{"compound": "PbCuAsS3", "space_group": "Pmn21", "method": "BLYP", "atomic volume [Å3/atom]": 26.9, "experiment": "volume 22.44 Å³/atom (diffraction)"}